Simulation summary

We ran r2SCAN on La2CrO2Se2 [P-1] and found that its elastic constant (C45) is -3.0 GPa, its elastic constant (C46) is 6.2 GPa and its elastic constant (C56) is 0.0 GPa. When HfTiSnO6 [P42nm] (at 600 K) is calculated with r2SCAN, the frequency below which heat is carried in 100 nm grains (50%) is 87 cm-1 and the frequency below which heat is carried in 100 nm grains (90%) is 264 cm-1. We ran HSE06 on a Se self-interstitial in YSc3Se6 [P21/m] and found that its transition level above valence band (+2/0) is 0.36 eV and its transition level below conduction band (+2/0) is 0.81 eV. When Ca2AuGe [P4/mmm] is calculated with r2SCAN, the nearest neighbours (Ca–Au) is 3.13 Å and the nearest neighbours (Ca–Ge) is 3.13 Å. We ran PBEsol+DMFT on Ti2NbMn3 [P4/mmm] and found that its largest lasting moment of a d shell in the paramagnet is 0.445 μB, its largest instantaneous moment of a d shell is 1.976 μB and its mass enhancement of the quasiparticles is 1.386. When C22H24Cd2N10O12S2 [P-1] is calculated with r²SCAN+rVV10, the electrons per atom (filled shells, Cd 4d) is 10, the band centre from the valence band top (filled shells, Cd 4d) is -6.34 eV, the electrons per atom (filled shells, C 2p) is 2.8, the band centre from the valence band top (filled shells, C 2p) is -4.68 eV, the electrons per atom (filled shells, O 2p) is 4.5 and the band centre from the valence band top (filled shells, O 2p) is -3.22 eV. When TaHfV2N4 [Pmm2] (on the lattice of TaNbV2N4) is calculated with PBEsol, the electron-phonon coupling constant λ is 0.286 and the electrons' mean free path at 300 K is 4.666 nm. We ran OFR2 on Pt2CuGa [I4/mmm] and found that its density of states within about 0.2 eV of the Fermi level is 0.253 states/eV per atom and its mean Fermi velocity is 9.559 10⁵ m/s. We ran r²SCAN+U+rVV10 shifted to the HSE06 gap on NpTiI6 [P-31m] and found that its calculated onset above band gap is 0.28 eV, its onset of direct absorption at 10 per μm is 2.26 eV, its direct absorption at 589 nm is 0.00 per μm and its efficiency of an ideal solar cell 0.5 μm thick by direct absorption is 15.3 %. When Sc3Pb7 [Cmmm] is calculated with HSE06, the calculated band gap is 0.00 eV. When CaFeTi(PO4)3 [R3c] is calculated with HSE06, the sizes of the largest moments within atomic spheres (Fe) is 4.06 μB. We ran r²SCAN with spin–orbit coupling on Ba8Bi4OF2 [I4/mmm] (remark: The undoped crystal's own electrons and holes change the coefficient by 10 μV/K or more up to 10¹⁹ per cm³ at 300 K, up to 10¹⁹ at 600 K and up to 10²⁰ at 900 K, and the second set's often at heavier doping and lower temperature too. Those values hang on the gap, and on giving electrons and holes the same relaxation time. r2SCAN usually makes a gap too narrow. HSE06 gives these bands a gap of 0.38 eV) and found that its undoped Seebeck coefficient (300 K) is 70 μV/K, its undoped Seebeck coefficient (600 K) is 58 μV/K and its undoped Seebeck coefficient (900 K) is 42 μV/K. We ran r2SCAN on IrPt7 [Fm-3m] and found that its net moment is 0.00 μB per atom. We ran MACE-MPA-0 (machine-learned potential) on NbVNi12In2 [I4/mmm] and found that its volume is 12.4 Å³ per atom. We ran r2SCAN on MoNi4Pd [F-43m] and found that its mean field temperature is 100 K and its Curie Weiss temperature is 100 K. When gadolinium(III) telluride (Gd2Te3) [Pnma] is calculated with r²SCAN+rVV10, the nearest neighbours (Gd–Te) is 3.12 Å. When MnO2 [Fd-3m] is calculated with r²SCAN+U, the effective density of valence states at 300 K is 1.9e+21 per cm³, the distance to the next valence band of its spin is 0.00 eV and the distance to the valence top of the other spin is 0.25 eV. When manganese difluoride (MnF2) [Pbcn] (at 300 K) is calculated with r²SCAN+U, the frequency below which heat is carried (50%) is 66 cm-1 and the frequency below which heat is carried (90%) is 217 cm-1. We ran r2SCAN on BaEu2Ti2O7 [I4/mmm] and found that its electron density of states mass is 4.9 m_e, its effective density of conduction states at 300 K is 2.8e+20 per cm³, its distance to the next conduction band of its spin is 0.00 eV, its hole mass is 31 m_e, its hole density of states mass is 23 m_e and its effective density of valence states at 300 K is 2.8e+21 per cm³. When BaZn(CO3)F2 [P63/m] is calculated with HSE06, the calculated least direct gap is 7.20 eV and the calculated band gap with spin-orbit coupling is 7.15 eV. When non-crystalline Ge0.47Te0.32Sb0.21 is calculated with r²SCAN+rVV10 (remark: a learned potential made the glass), the density is 5.617 g/cm³, the Young's modulus is 38.111 GPa, the mean coordination is 3.200, the mean bond length is 2.668 Å and the formation energy is 0.096 eV/atom. We ran HSE06 on CuAu6Sb [P4/mmm] and found that its calculated band gap is 0.00 eV. When substitutional Al on the Si site in Ca4SiN4 [P21/c] is calculated with r²SCAN with HSE06 band edges (remark: further charges may be stable), the unpaired electrons (charge +2) is 1, the unpaired electrons (charge 0) is 1 and the unpaired electrons (charge -1) is 0.00. We ran r2SCAN on SrCo2Al9 [I41/amd] and found that its calculated band gap is 0.00 eV. Measurements on SrCo2Al9 (P6/mmm) find a band gap of 0 eV (a metal, no gap). We ran r2SCAN on CaNiTa2N4 [Cmcm] and found that its states at the Fermi level per eV per atom of its element (Ca 3d) is 0.052, its states at the Fermi level per eV per atom of its element (Ni 3d) is 0.83, its states at the Fermi level per eV per atom of its element (Ta 5d) is 0.20 and its states at the Fermi level per eV per atom of its element (N 2p) is 0.16. When Pd4Cu4Au3 [Immm] is calculated with r2SCAN, the absorption of a small sphere in water (400 to 700 nm) is 22 μm²/μm³ and the absorption of a small sphere in water (700 to 1350 nm) is 4.9 μm²/μm³. We ran r²SCAN+U shifted to the HSE06 gap on RaMn2O4 [P21/m] and found that its refractive index at long wavelengths is 2.04, its electronic permittivity is 4.15, its refractive index at 589 nm is 2.09, its birefringence at long wavelengths is 0.246, its birefringence at 589 nm is 0.278 and its Abbe number is 25. We ran PBEsol on NbW2Mo9 [Immm] (+1.5% biaxial strain in the (010) plane) and found that its volume is 15.8 Å³ per atom. When KNaEuTaO5 [P4/nmm] is calculated with r2SCAN, the mean Bader charge (K) is 0.85 e, the mean Bader charge (Na) is 0.87 e, the mean Bader charge (Eu) is 2.10 e, the mean Bader charge (Ta) is 2.83 e and the mean Bader charge (O) is -1.33 e. We ran r²SCAN with HSE06 band edges on a Dy self-interstitial in Dy2ZnS4 [Pnma] (remark: further charges may be stable) and found that its unpaired electrons outside 4f shells (charge +3) is 0.00, its unpaired electrons outside 4f shells (charge +2) is 1 and its unpaired electrons outside 4f shells (charge +1) is 0.00. We ran r2SCAN on TiN(001)/Si(001) interface with Ge substituted for Si (1.35×10¹⁴ per cm²) (remark: an idealized interface; this method failed its lab check) and found that its electron barrier is 0.53 eV and its hole barrier is 0.25 eV. When electrons in Ba2NBr [R-3m] is calculated with HSE06 with spin–orbit coupling, the Seebeck coefficient at 900 K (doping 1e+18 per cm³) is -672 μV/K, the Seebeck coefficient at 900 K (doping 1e+19 per cm³) is -474 μV/K, the Seebeck coefficient at 900 K (doping 1e+20 per cm³) is -279 μV/K and the Seebeck coefficient at 900 K (doping 1e+21 per cm³) is -110 μV/K.